DFT results

According to r²SCAN, spinel mercury chromite has a mean atomic volume of 11.7 Å^3/atom. In experiments on it, the volume is 11.53 Å³/atom (293 K, diffraction).

According to HISS, Ti₃C₂Si MAX phase has a mean atomic volume of 11.7 Å^3/atom. Experimentally, it has a volume of 11.89 Å³/atom (diffraction).

According to r²SCAN+rVV10, Sr₃Pd₄Bi₂Sb₂ (P-3m1) has a mean atomic volume of 25.2 Å^3/atom.

At the HSE level, CsCl-type IrAl (under uniaxial strain of -1.5% in the [001] direction) shows a mean atomic volume of 13.2 Å^3/atom.

According to SG4, W₄Ir₂PtAg (Pmm2) has a mean atomic volume of 15.0 Å^3/atom.

According to GGA-PBEsol, Ta₈Si₃Ge (P422) has a mean atomic volume of 16.0 Å^3/atom.

At the r²SCAN+rVV10 level, RuVO₅ (P2₁/c) shows a mean atomic volume of 10.3 Å^3/atom.

According to r²SCAN+rVV10, CH4CsN3 (Pnma) has a mean atomic volume of 10.9 Å^3/atom.

According to r²SCAN, K₃PaF₇ (Cm) has a mean atomic volume of 19.4 Å^3/atom.

According to r²SCAN, PdCu₃Be₄ (I4/mmm) has a mean atomic volume of 10.0 Å^3/atom.

According to rev-vdW-DF2, In₂SnTeO₈ (Cmmm) has a mean atomic volume of 12.7 Å^3/atom.

At the r²SCAN level, Sr₂Pd₂In (C2/c) shows a mean atomic volume of 25.7 Å^3/atom. When it is measured, the volume is 25.54 Å³/atom (diffraction).